Calculated properties

With DFT (PBEsol), we obtain for In4BiSb3S8 in #166 a calculated band gap Eg of 0.0 eV.
Calculations on MgCdTe2 in R3m with HSE06 hybrid DFT yield a calculated band gap Eg of 2.2 eV.
With r2SCAN meta-GGA, we obtain for ScGaAl2 in #123 a calculated band gap Eg of 0.0 eV.
Calculations on Cs6Fe3Br14 in #1 with HSE06 hybrid DFT yield a calculated band gap Eg of 1.2 eV.
With DD-RSH-CAM, we obtain for Rb2LaBiSe4 in #10 a calculated band gap Eg of 2.7 eV.
With r²SCANh, we obtain for KNaGe2O5 in #14 a calculated band gap Eg of 4.8 eV.
With r2SCAN meta-GGA, we obtain for Li2CaTiO4 in #152 a calculated band gap Eg of 5.1 eV.
Calculations on Ba4Sc2Hf2O11 in #5 with r2SCAN meta-GGA yield a calculated band gap Eg of 3.4 eV.
Calculations on Mn3Fe3(PO4)4 in #4 with HSE06 hybrid DFT yield a calculated band gap Eg of 3.9 eV.
With HSE06 hybrid DFT, we obtain for tungstic oxide (WO3) in #185 a calculated band gap Eg of 3.3 eV. Experimentally, WO3 (P21/c) has a band gap of 2.8 eV (approximate).
With HISS, we obtain for magnesium metagermanate (MgGeO3) in #11 (biaxially strained by +3.6% in the (001) plane, cell otherwise fixed) a calculated band gap Eg of 6.0 eV. When unstrained MgGeO3 (Pbca) is measured, the optical gap is 5.68 eV (polycrystal, 295 K, diffuse reflectance).
With vdW-DF3-opt1, we obtain for Pt2NiAg3 in C2/m a calculated band gap Eg of 0.0 eV.
With evGW@r²SCAN, we obtain for MgSiPSb in I212121 a calculated band gap Eg of 1.5 eV.
With HSEsol, we obtain for TlCl2 in #88 a calculated band gap Eg of 3.3 eV.
With HSE03, we obtain for BaSr8MgLa2 in #44 a calculated band gap Eg of 0.0 eV.
With SOGGA, we obtain for Ba3In2As2P2 in Cm (+1.5% biaxial strain in the (001) plane) (remark: doubtful: it relaxed to a cell whose proportions differ from the given one's by over 8%) a calculated band gap Eg of 0.0 eV.